{"formula": "Sc₂NiPd", "sg": "Fm3̄m", "xc": "PET-OMAD-S (machine-learned potential)", "bulk modulus [GPa]": 112}
{"formula": "Ca₃GeP", "sg": "Pm3̄m", "xc": "PBEsol", "bulk modulus [GPa]": 38}
{"formula": "LiGd₂BeAl₂", "sg": "C2/m", "xc": "r2SCAN", "bulk modulus [GPa]": 62}
{"formula": "LaCo₂As₂", "sg": "I4/mmm", "xc": "r2SCAN", "bulk modulus [GPa]": 100}
{"formula": "zinc-blende HgTe", "case": "under 2 GPa pressure", "xc": "PBEsol", "bulk modulus [GPa]": 53, "expt.": "HgTe (zincblende, F-43m) at ambient pressure: bulk modulus 42.3 GPa"}
{"formula": "RbO₃Br", "sg": "R3m", "xc": "r2SCAN", "bulk modulus [GPa]": 23}
{"formula": "galena (PbS)", "sg": "Fm3̄m", "xc": "PET-OMAD-S (machine-learned potential)", "bulk modulus [GPa]": 53, "expt.": "bulk modulus 51 GPa (alpha, rock salt (B1), angle-dispersive powder XRD in DAC)"}
{"formula": "CSi₅", "sg": "I4̄m2", "xc": "PET-OMAD-S (machine-learned potential)", "bulk modulus [GPa]": 113}